[r2SCAN+rVV10] perovskite potassium metatantalate: formation enthalpy = -3.0 eV atom⁻¹ [experiment: formation enthalpy = -1408 kJ/mol, or -2.919 eV/atom (perovskite, powder, calorimetry)]
[PBE force theorem] BaMn2O3 in Immm, transition: Néel: θCW (magnetic force theorem) = -1017 K, magnon bandwidth from the magnetic force theorem = 104 meV, spin-wave velocity (magnetic force theorem) = 38.0 km/s
[r2SCAN] Ba2PCl in R-3m: average volume per atom = 36 A^3/atom [experiment: volume = 35.15 Å³/atom (diffraction)]
[r2SCAN+rVV10] CaMgSn in Pnma: net spin moment = 0.0 μB per atom
[r2SCAN+rVV10] Li2CeCu2Si2 in R-3m: formation enthalpy = -0.4 eV atom⁻¹
[HSE06] CaGeP2 in I-42d: calculated minimum direct energy gap = 2.29 eV
[r2SCAN] Pd2PbBi in Cmc21: net spin moment = 0.0 μB per atom
[PBE] Cs2PdAs2 in Cmcm: formation enthalpy = -0.5 eV atom⁻¹
[r2SCAN+U] Cs2Co2O5 in R-3m: density = 3.64 g/cm3
[r2SCAN+rVV10] vanadium oxide dichloride in C2/c: average volume per atom = 19 A^3/atom
[r2SCAN+D4] rhombohedral diantimony tritelluride in R-3m: density = 6.28 g/cm3, energy above the lowest-energy combination of other phases = -36 meV per atom [experiment: density = 6.44 g/cm³ (tetradymite)]
[PBE] MgZnSe2 in Cm: CBM effective mass = 0.15 m₀
[r2SCAN] Ta3Co3C in Fd-3m: density = 13.41 g/cm3, energy above the lowest-energy combination of other phases = 57 meV per atom, cohesive energy = 6.82 eV atom⁻¹, electronic DOS g(EF) = 0.95 per eV per atom
[r2SCAN] TlBI4 in I-4: net spin moment = 0.0 μB per atom
[PBEsol] antifluorite Li2Se in Fm-3m: elastic modulus C44 = 28.35 GPa, Poisson's ratio (Voigt–Reuss–Hill average) = 0.195, vL (polycrystal) = 4.921 km/s, polycrystalline shear wave velocity = 3.028 km/s, ΘD (elastic) = 383.0 K
[HSE06] AlThTe3 in R-3: calculated minimum direct energy gap = 1.30 eV
[PBE] Rb2Ni3S4 in P63/mmc: net spin moment = 0.0 μB per atom
[r2SCAN] BaAuGe in Fmm2: density = 7.99 g/cm3, energy above the lowest-energy combination of other phases = 15 meV per atom, cohesive energy = 3.86 eV atom⁻¹, electronic DOS g(EF) = 0.39 per eV per atom
[r2SCAN] 1T-palladium ditelluride: electrical resistivity of a square nanowire 8 nm wide at 300 K (r2SCAN) = 39.9 micro-ohm cm
[GW (G0W0 from PBE)] 2H-WSSe in P63mc (remark: doubtful): calculated direct gap Eg,dir = 2.195 eV [experiment: WSSe (alloy, P63/mmc): optical gap = 1.77 eV (1 layer, micro-photoluminescence peak)]
[r2SCAN] GeP3 in R-3m: electronic density of states near the Fermi level (within about 0.2 eV) = 0.211 states/eV per atom
[r2SCAN] SrCaPd2H4 in P4/mmm: density = 5.59 g/cm3, energy above the lowest-energy combination of other phases = 29 meV per atom, cohesive energy = 3.27 eV atom⁻¹, electronic DOS g(EF) = 0.25 per eV per atom
[r2SCAN+rVV10] Cs6TlPb8 in R-3: transport spin polarisation Pt (negative for minority spin) = 0.0 %, r.m.s. velocity on the Fermi surface = 9.18 10⁵ m/s, smallest principal value of the plasma frequency tensor = 0.22 eV, ρ0λ = 99.3 10⁻¹⁶ Ω m², resistivity × electron MFP, best axis = 33.4 10⁻¹⁶ Ω m², largest principal plasma frequency = 3.75 eV
[r2SCAN] La2GaGe2 in Cmcm: net spin moment = 0.1 μB per atom
[r2SCAN] KFe4Bi12 in Im-3: density = 9.61 g/cm3, energy above the lowest-energy combination of other phases = 231 meV per atom, cohesive energy = 2.59 eV atom⁻¹, electronic DOS g(EF) = 0.58 per eV per atom
[PBEsol on HSE06 bands + SOC] AlBAs2 in P-4m2, +2% biaxial strain in the (001) plane: μp at 300 K (isotropic average) = 645.9 cm2/V·s, average μh in the strain plane at 300 K = 679.3 cm2/V·s
[r2SCAN] Li4NiN2 in Cm: average volume per atom = 11 A^3/atom
[r2SCAN fit to orders, Monte Carlo] high-temperature tetragonal La2NiO4, transition: Néel: Néel point from a spin-model fit to magnetic orders = 264 K [experiment: La2NiO4 (orthorhombic Bmab, Cmce): Néel temperature = 327 K (oxygen excess near zero, sample dependent)]
[PBE] (110) PdNiGeSi surface in Pmm2, 9.3 Å film: specific surface energy = 0.7 J/m²
[r2SCAN, for one domain at 0 K] Li2CdSnS4 in I-42m: unsigned longitudinal piezoelectric modulus d in the c direction = 0.0 pC/N
[PBE] YF3 in Pm-3m: average volume per atom = 21 A^3/atom [experiment: YF3 (Pnma): volume = 11.96 Å³/atom (diffraction)]
[PBE0@PBE] Be2TeSe in P-4m2: calculated band gap = 3.2 eV